DFT results

Within r2SCAN meta-GGA, Sc$_{4}$Mg$_{5}$Zr (space group P4/mmm, no. 123) is found to have a modulus of rigidity of 30.8 GPa, an elastic modulus of 78.0 GPa, a Poisson coefficient of 0.27, a D$_{calc}$ of 2.84 g/cm³, a bulk modulus of elasticity of 55.7 GPa and a universal anisotropy index (5G_V/G$_{R}$ + K$_{V}$/K$_{R}$ − 6) of 5.0.
Ba$_{2}$RhZn$_{3}$Ge$_{4}$ (space group P-4m2, no. 115) was studied in r2SCAN meta-GGA, where its Re(ε) at 633 nm equals -1.9 and its imaginary dielectric function ε$_{2}$(633 nm) equals 15.
Within r²SCAN+rVV10, the BeF$_{2}$ (10-11)/Mg$_{2}$Sn (110) interface is found to have a work of separation per unit area of 0.888 J/m², a closest atomic contact across the interface of 2.00 angstrom and a potential step due to the interface dipole of 1.02 eV.
Ca$_{2}$ScNbO$_{6}$ (space group P2$_{1}$/c, no. 14) was studied in r2SCAN meta-GGA, where its compression modulus equals 166 GPa.
Within DFT (PBEsol), SrMg$_{4}$ (space group I4/m, no. 87) is found to have an atomic volume of 27.4 Å³/atom. As measured, SrMg4 (P63/mmc) has a volume of 30.15 Å³/atom (diffraction).
Al$_{2}$O$_{3}$ (space group Pbca, no. 61) was studied in r2SCAN meta-GGA, where its hole eff. mass (c direction) equals 1.9 m_e, its hole effective mass along a equals 3.2 m_e and its effective mass of holes in the b direction equals 3.9 m_e.
Zn$_{5}$AuCu$_{2}$ (space group I4/mmm, no. 139) was studied in r2SCAN meta-GGA (remark: doubtful), where its resistivity ρ at 300 K equals 5.4 micro-ohm cm.
L12 VCo$_{3}$ (for T = 600 K) was studied in r2SCAN meta-GGA, where its median mean free path of heat carriers equals 14 nm, its median group velocity of heat-carrying phonons equals 2.7 km s⁻¹ and its median relaxation time τ of the heat carriers equals 5.4 ps.
SrSnSe3 (space group Pnma) was studied in r²SCAN + SOC, where its valence-band spin splitting equals 0.00 meV, its α (VB spin splitting) equals 0.00 eV Å, its conduction-band spin splitting equals 0.00 meV and its coefficient α of the linear-in-k spin splitting in the conduction band equals 0.00 eV Å.
Within r²SCAN+rVV10, AgMgAlTe3 (space group Cm) is found to have a modulus of rigidity of 14 GPa and an elastic modulus of 39 GPa.
Within HSE06 hybrid DFT, CaAlCrO$_{4}$ (space group Pnma, no. 62) is found to have a HSE06 bulk modulus of 199 GPa, a shear modulus calculated with the HSE06 hybrid functional of 125 GPa and an elastic modulus E at the HSE06 level of 310 GPa.
Within r2SCAN meta-GGA, LiBiHfS$_{4}$ (space group Imma, no. 74) is found to have a hole eff. mass (c direction) of 0.30 m_e, a hole effective mass along a of 0.55 m_e and an effective mass of holes in the b direction of 0.80 m_e.
Within r²SCAN+rVV10 and r²SCAN, TeSe$_{2}$ (space group C2, no. 5) is found to have a maximum longitudinal piezoelectric stress coefficient of 1.63 C/m², a largest longitudinal piezoelectric modulus d of 101 pC/N, a largest shear component of the piezoelectric strain tensor of 154 pC/N, an absolute value of the hydrostatic piezoelectric modulus d$_{h}$ of 28.3 pC/N, a piezoelectric voltage constant g$_{33}$ maximized over crystal orientation of 286 mV m/N and a largest electromechanical coupling k_t² of 36.3 %.
NiSb(PO4)2 (space group P21/m) was studied in r²SCAN+U (remark: has imaginary modes), where its most imaginary phonon frequency equals -191 cm^-1.
ZrRhPdAu (space group Pmmm) (+0.8% uniaxial strain along [010]) was studied in HSE06 hybrid DFT, where its density of states within about 0.2 eV of the Fermi energy equals 0.132 states/eV per atom, its strain-induced change in total energy equals 0.656 meV/atom and its uniaxial stress σ (positive in tension) equals 1.573 GPa.
Within r2SCAN meta-GGA, Y$_{2}$RuPt$_{3}$Ge$_{4}$ (space group P-4m2, no. 115) is found to have a per-atom electron population of the occupied Ge(4s) states of 1.4, a band center ε_4s − E$_{F}$ of occupied Ge states of -9.53 eV, a per-atom electron population of the occupied Ge(4p) states of 2.9 and a band center ε_4p − E$_{F}$ of occupied Ge states of -4.18 eV.
Within HISS, AlN (+3.38% [11-20]/[1-100] shear strain) is found to have an effective mass of electrons of 0.33 m_e.
Within r²SCAN and r²SCAN+rVV10, LiH4IO6·H2O (space group P-1) is found to have a static k value of 6.2.
Within r2SCAN meta-GGA, Cs$_{3}$Ba(PO$_{4}$)$_{2}$ (space group C2/m, no. 12) is found to have a distance to the convex hull of 55 meV/atom, an atomization energy per atom of 4.89 eV per atom and a D$_{calc}$ of 4.33 g/cm³.
Within r2SCAN meta-GGA, a (100)-oriented surface of Cd$_{6}$BeNiCr$_{16}$S$_{32}$ (space group Cm, no. 8) (remark: may be polar) is found to have a surface energy σ of 0.97 J/m².
SrAu$_{3}$Si$_{2}$ (space group C2/m, no. 12) was studied in r2SCAN meta-GGA, where its electronic DOS at the Fermi energy equals 0.37 per eV per atom.
Within HSE06 hybrid DFT, Al-doped TiSi(111)/Si(001) interface (Al on Si site) (1.12 x 10^14 cm^-2) (remark: an idealized interface; the same calculation in r2SCAN failed its lab check) is found to have an n-type Schottky barrier Φ$_{Bn}$ of 0.56 eV and a barrier height for hole injection from the contact of 0.59 eV.
SrGa$_{4}$Se$_{7}$ (space group Pmn2$_{1}$, no. 31) was studied in r²SCAN+rVV10, where its distance to the convex hull equals 43 meV/atom, its atomization energy per atom equals 3.72 eV per atom and its D$_{calc}$ equals 4.89 g/cm³.
Within r2SCAN meta-GGA, LaY7O12 (space group I212121) is found to have a mean La on-site force constant of 243 N/m, a mean Y on-site force constant of 240 N/m and a mean O on-site force constant of 156 N/m.